Ta2MoN3 [P-6m2] (on the lattice of W2MoN3) was studied in DFT (PBEsol), where its mean distance to the nearest neighbour equals 2.175 Å and its mean distance from the Ta site to its 6 nearest neighbours equals 2.184 Å.
Within r2SCAN meta-GGA, Ga37 Rh5 Zn2 [P422] is found to have an energy of formation of -0.13 eV per atom.
Within the Bethe-Salpeter equation (on r2SCAN's bands), C4 F12 Na13 [P4/mmm] (gap: HSE06) is found to have a binding energy of the lowest singlet exciton by the Bethe-Salpeter equation of 3.075 eV, a separation of the lowest singlet from the first that isn't dark of 2370 meV and a height of the lowest singlet exciton above the lowest triplet of 535.6 meV.
Within r2SCANh, Li2MgS2 [P-3m1] is found to have a calculated band gap of 4.79 eV.
Al1 N1 (at 2 GPa) was studied in PET-OMat-S (machine-learned potential), where its lowest optical phonon at the zone centre (negative if imaginary) equals 230.1 cm⁻¹.
A sheet of rhombohedral GeSe [R3m] (1 layer) was studied in rev-vdW-DF2, where its cleavage energy equals 0.50 J/m².
Within r2SCAN+rVV10, Cs1 F5 Pd2 [Imma] is found to have a calculated least direct gap of 0.92 eV.
In1 Li1 Si1 Te4 [I-4] was studied in r2SCAN+rVV10, where its net moment equals 0.00 μB per atom.
Within PET-OMat-S (machine-learned potential), O8 Si3 Ti1 [R3m] (-1.5% uniaxial strain along [1-100]) is found to have a volume of 18.0 Å³ per atom.
Mo2 Nb1 [I4/mmm] was studied in DFT (PBEsol), where its resistivity times mean free path, ρλ (mean over directions) equals 8.012 10⁻¹⁶ Ω m², its resistivity times mean free path, ρλ (in the basal plane) equals 7.634 10⁻¹⁶ Ω m², its resistivity times mean free path, ρλ (along c) equals 8.893 10⁻¹⁶ Ω m², its Poisson's ratio (Hill average) equals 0.315, its longitudinal speed of sound in a polycrystal equals 6.266 km/s and its transverse speed of sound in a polycrystal equals 3.257 km/s.
Li2PtF [P63/mmc] was studied in r2SCAN+rVV10, from the Fermi surface, where its mean plasma frequency equals 5.69 eV.
Ga1 Sb1 (+1.5% uniaxial strain along [111]) was studied in PBE0, where its calculated smallest direct gap equals 1.411 eV. In experiments on unstrained Ga1 Sb1 (F-43m), the band gap is 0.67 eV.
Hf1 O6 Se2 [P21/c] was studied in DFT (PBE), where its density equals 3.98 g/cm³, its energy above competing phases equals -73 meV/atom and its cohesive energy equals 5.06 eV/atom.
O4 Si1 Sn2 [Cmcm] was studied in r2SCAN+rVV10, where its net moment equals 0.00 μB per atom.
Within DFT (PBEsol), Al1 As1 (+4.5% uniaxial strain along [001], other dimensions held) is found to have a lowest optical phonon at the zone centre (negative if imaginary) of 334.8 cm⁻¹.
Ta1 W2 [I4/mmm] was studied in DFT (PBEsol), where its density of states within about 0.2 eV of the Fermi level equals 0.394 states/eV per atom, its mean Fermi velocity equals 8.074 10⁵ m/s, its shear modulus (Hill average) equals 129.4 GPa, its Young's modulus (Hill average) equals 337.1 GPa, its elastic constant C11 equals 480.8 GPa and its elastic constant C12 equals 189.7 GPa.